DFT results

Q: What does r2SCAN+rVV10 give for BaS4Sc2 in No. 11?
A: The calculated band gap is 1.89 eV.

Task: estimate the GGA-PBEsol result for HfN2Zr in No. 160.
Answer: calculated band gap 0.00 eV

Q: What does HSE give for K2O7Tl2V2 in No. 164?
A: The calculated band gap is 3.17 eV.

Task: estimate the GGA-PBEsol result for Cd2HgS3 in Imm2.
Answer: calculated band gap 0.45 eV

Q: What does r²SCAN give for KGaGe in P4/nmm?
A: The calculated band gap is 0.00 eV.

Q: What does GGA-PBEsol give for H7I2Li3Sr3 in No. 99?
A: The calculated band gap is 2.13 eV.

Q: What does DD-r2SCANH with spin-orbit coupling give for Br5Rb in No. 194?
A: The calculated band gap is 1.81 eV.

Task: estimate the HSE result for NiGe3P4 in P-43m.
Answer: calculated band gap 0.35 eV

Task: estimate the HSE result for CO6SiSr2 in No. 4.
Answer: calculated band gap 6.51 eV

Task: estimate the HSE result for As2Mn2Sr3Te2 in No. 166.
Answer: calculated band gap 1.38 eV

Q: What does GW (G0W0 from r2SCAN) give for SnAsBr in P3m1 (start: r²SCAN)?
A: The calculated band gap is 2.17 eV.

Q: What does HSE give for K2NiF4-type F4MgRb2?
A: The calculated band gap is 8.74 eV.

Task: estimate the HSE06@PBE result for zinc-blende gallium arsenide.
Answer: calculated band gap 1.11 eV
In experiments on it, the band gap is 1.42 eV (zincblende, 300 K, spectroscopic ellipsometry).

Q: What does r²SCAN give for Li2MoNbO4 in No. 187?
A: The calculated band gap is 0.00 eV.

Task: estimate the GW (G0W0 from PBE) result for half-Heusler BiNiSc in No. 216.
Answer: calculated band gap 0.59 eV

Q: What does r²SCAN give for V in Im-3m (at 8 GPa)?
A: The calculated band gap is 0.00 eV.
In experiments on V (Im-3m) at ambient pressure, the band gap is 0 eV (a metal, no gap).